HoAuPb in F-43m
functional: DFT-r2SCAN
volume: 26 Å³/atom
observed: volume = 25.27 Å³/atom (diffraction)

Cs2Au in P-3m1
functional: r2SCAN+rVV10
barrier to sliding: 0.30 meV/Å²
barrier to sliding, at the harder gap if there are two: 0.30 meV/Å²

Br6K2RbSb in R3, oxygen-on-bromine substitution (OBr) (site 2 of 2), 1 in 18
functional: DFT-PBEsol
mean distance from the doped site to its nearest neighbour: 1.864 Å
change in volume per atom: -2.057 %

F6FeRa in C2/m
functional: DFT-HSE06
calculated least direct gap: 2.03 eV
calculated band gap with spin-orbit coupling: 1.92 eV

C5Si3Ti2 in R3m
functional: DFT-PBEsol
hole mass (harmonic mean over directions): 0.759 m_e
shear modulus (Hill average): 86.48 GPa
Young's modulus (Hill average): 226.4 GPa
elastic constant C11: 372.0 GPa
elastic constant C12: 111.8 GPa

LiNbO3-type nickel titanium oxide, at 300 K
functional: r2SCAN+U
median free path (heat carriers): 43 nm
median speed (heat carriers): 3.9 km/s
median lifetime (heat carriers): 9.5 ps

AgAu4Sn3Sr2 in P-4m2
functional: DFT (LDA)
density of states within about 0.2 eV of the Fermi level: 0.372 states/eV per atom

Nd2O3(0001)/MoSe2(0001) interface
functional: r2SCAN+rVV10
work of separation: 0.37 J/m²
shortest distance across: 3.11 Å
interface dipole: 0.02 eV